Calculated properties

ReOs3 [P6_3/mmc] | r²SCAN | theoretical band gap 0.00 eV
V [Im-3m], -2% biaxial strain in the (111) plane | AM05 | theoretical band gap 0.00 eV; vs experiment: unstrained V (Im-3m): band gap 0 eV (a metal, no gap)
CdTa2O6 (cadmium metatantalate) [P4_2/mnm], on the lattice of ZnTa2O6 | r²SCAN | theoretical band gap 3.53 eV
TaPtS2Se2 [Cm] | BEEF-vdW | theoretical band gap 0.00 eV
Bi4O7 [P-1], +2% biaxial strain in the (001) plane, other dimensions held | HSE12+SOC | theoretical band gap 2.47 eV; vs experiment: unstrained Bi4O7 (P-1): band gap 1.82 eV (powder, UV-vis diffuse reflectance)
Ca3Ag3SbP2 [P-6], on the lattice of Ca3Ag3AsP2 | PBEsol | theoretical band gap 0.00 eV
LiNbF6 (lithium hexafluoroniobate) [R-3] | r²SCAN | theoretical band gap 6.13 eV
Sr2HfSi8O20 [I422] | PBE0 | theoretical band gap 7.26 eV
CO2 [R-3c], at 1 GPa | LMBJ | theoretical band gap 10.06 eV
BaLaNiS3 [Cmcm] | HSE06 | theoretical band gap 1.56 eV
RuCu2Al4 [Cmmm] | HSEsol | theoretical band gap 0.00 eV
In6GeBr8 [R-3] | r2SCAN+rVV10 | theoretical band gap 2.48 eV
KHCl2 [I4/mcm] | PBEsol | theoretical band gap 5.46 eV
AlCrO2 [R-3m] | HSE06 | theoretical band gap 0.26 eV
NiInZrSe3 [Cmcm] | HSE06 | theoretical band gap 0.46 eV
C6H14Cl4N2Pd [P-1] | HSE06 | theoretical band gap 3.17 eV